Calculated properties

CsNa3U4Mo2O20 (P-1) was studied in HSE06 hybrid DFT, where its calculated least direct gap equals 3.69 eV, its calculated band gap with spin-orbit coupling equals 3.28 eV and its calculated least direct gap with spin-orbit coupling equals 3.28 eV. Within HSE06 hybrid DFT, Bi2FeGaO6 (R3) is found to have a calculated least direct gap of 3.49 eV. SrCaS2 (R-3m, No. 166) was studied in GW (G0W0 from r2SCAN), where its calculated least direct gap equals 5.06 eV, its quasiparticle weight at valence top equals 0.78, its quasiparticle weight at conduction bottom equals 0.82, its calculated band gap with spin-orbit coupling equals 4.32 eV and its calculated least direct gap with spin-orbit coupling equals 5.03 eV. TbAs3S6 (P21/m) was studied in HSE06 hybrid DFT (remark: 4f levels left out), where its calculated least direct gap equals 1.33 eV. Within HSE06 hybrid DFT, LiSr2PuO6 (P21/c, No. 14) is found to have a calculated least direct gap of 3.43 eV. Within HSE06 hybrid DFT, Cs2RbUS4 (P2/m, No. 10) is found to have a calculated least direct gap of 2.22 eV. X2-lutetium oxyorthosilicate was studied in HSE06 hybrid DFT, where its calculated least direct gap equals 6.25 eV and its calculated band gap with spin-orbit coupling equals 6.24 eV. In experiments on Lu2SiO5 (C2/c), the optical gap is 6.6 eV (8 K). Within HSE06 hybrid DFT, Be2SnSiP4 (I-4, No. 82) is found to have a calculated least direct gap of 1.92 eV. Within HSE06 hybrid DFT, SmTbO2Br2 (P4mm, No. 99) (remark: 4f levels left out) is found to have a calculated least direct gap of 5.54 eV. Within HSE06 hybrid DFT, SrCu2O2 (I41/amd, No. 141) is found to have a calculated least direct gap of 3.19 eV. Measurements on it find a band gap of 3.2 eV (p-type). Within HSE06 hybrid DFT, Cr2W3O12 (R-3, No. 148) is found to have a calculated least direct gap of 4.75 eV and a calculated band gap with spin-orbit coupling of 4.66 eV. Sr3Ga2O6 (R-3c, No. 167) was studied in HSEsol, where its calculated least direct gap equals 4.57 eV, its density equals 4.79 g/cm³ and its energy above competing phases equals 22 meV/atom. Within HSE06 hybrid DFT, Sr2CuPoO6 (I4/m, No. 87) is found to have a calculated least direct gap of 1.24 eV and a calculated band gap with spin-orbit coupling of 1.15 eV. Fr2ThO3 (C2/m) was studied in r2SCAN meta-GGA, where its calculated least direct gap equals 3.10 eV, its calculated band gap with spin-orbit coupling equals 2.93 eV and its calculated least direct gap with spin-orbit coupling equals 3.01 eV. Within HSE06 hybrid DFT, CuCd(SeO3)2 (P21/c, No. 14) is found to have a calculated least direct gap of 4.02 eV. GeTa3(PO4)6 (R3) was studied in HSE06 hybrid DFT, where its calculated least direct gap equals 0.73 eV. Within HSE06 hybrid DFT, K3H2Br (P-3m1, No. 164) is found to have a calculated least direct gap of 4.86 eV and a calculated band gap with spin-orbit coupling of 4.79 eV. KYbP2O7·2H2O (P21/c) was studied in HSE06 hybrid DFT, where its calculated least direct gap equals 4.78 eV. alpha-manganese molybdate was studied in r2SCANh, where its calculated least direct gap equals 3.10 eV, its density equals 4.19 g/cm³ and its energy above competing phases equals 11 meV/atom. Experimentally, it has a density of 4.05 g/cm³. Within HSE06 hybrid DFT, LiCu2AsSe4 (I-4) is found to have a calculated least direct gap of 1.03 eV, a calculated band gap with spin-orbit coupling of 0.83 eV, a density of 4.92 g/cm³ and an energy above competing phases of 13 meV/atom. Within HSE06 hybrid DFT, K2NpBr2Cl4 (C2/m, No. 12) is found to have a calculated least direct gap of 3.41 eV. sodium hexahydroxostannate (Na2Sn(OH)6) (R-3, No. 148) was studied in HSE06 hybrid DFT, where its calculated least direct gap equals 5.62 eV, its calculated band gap with spin-orbit coupling equals 5.45 eV and its calculated least direct gap with spin-orbit coupling equals 5.60 eV. GdAtBr2 (C2/m, No. 12) was studied in r2SCAN+rVV10, where its calculated least direct gap equals 2.70 eV and its calculated band gap with spin-orbit coupling equals 1.93 eV. KTiO(NO3)3 (P21, No. 4) was studied in HSE06 hybrid DFT, where its calculated least direct gap equals 4.54 eV. Cs2Hg2UCl6 (C2/m) was studied in HSE06 hybrid DFT, where its calculated least direct gap equals 3.01 eV. delafossite LaCuO2 (R-3m, No. 166) was studied in HSEsol, where its calculated least direct gap equals 3.91 eV, its density equals 5.52 g/cm³ and its energy above competing phases equals -8 meV/atom. YZrS3 (Pnma) was studied in HSE06 hybrid DFT, where its calculated least direct gap equals 0.43 eV. ZrSeSI2 (P-1, No. 2) was studied in HSE06 hybrid DFT, where its calculated least direct gap equals 2.07 eV, its calculated band gap with spin-orbit coupling equals 1.93 eV and its calculated least direct gap with spin-orbit coupling equals 1.99 eV. CoCr(BO3)2 (R-3, No. 148) was studied in GW (G0W0 from r2SCAN), where its calculated least direct gap equals 2.83 eV, its calculated band gap with spin-orbit coupling equals 2.82 eV, its quasiparticle weight at valence top equals 0.70 and its quasiparticle weight at conduction bottom equals 0.68. Rb4TlF5 (I4, No. 79) was studied in HSE06 hybrid DFT, where its calculated least direct gap equals 5.91 eV, its calculated band gap with spin-orbit coupling equals 5.45 eV and its calculated least direct gap with spin-orbit coupling equals 5.49 eV. KCaNdCl6 (P-31c, No. 163) was studied in HSE06 hybrid DFT (remark: 4f levels left out), where its calculated least direct gap equals 6.50 eV. Within r2SCAN+rVV10, Am(SO4)2·4H2O (Fddd, No. 70) is found to have a calculated least direct gap of 0.38 eV.